DFT results

Formula & Symmetry & System & Functional & Mean atomic volume [Å^3/atom] & measured \\
\hline
Cr6PdPtN2 & No. 225 & - & MS-B86bl & 11.0 & - \\
Ni2TaSi & No. 194 & - & r²SCAN & 12.7 & - \\
Ba2Rh5Sb4 & No. 69 & - & r²SCAN & 23.2 & - \\
rock-salt TiN & No. 225 & - & HSE06 & 9.3 & volume 9.51 Å³/atom (diffraction) \\
zinc-blende MnTe & - & - & PBEsol & 30.4 & MnTe (P63/mmc): volume 24.89 Å³/atom (diffraction) \\
K4BeP2 & R-3m & - & r²SCAN+rVV10 & 31.5 & volume 32.36 Å³/atom (diffraction) \\
NiSb4Te7 & P-3m1 & at 8 GPa & LDA & 24.5 & - \\
Y4In2O & No. 11 & - & r²SCAN & 26.4 & - \\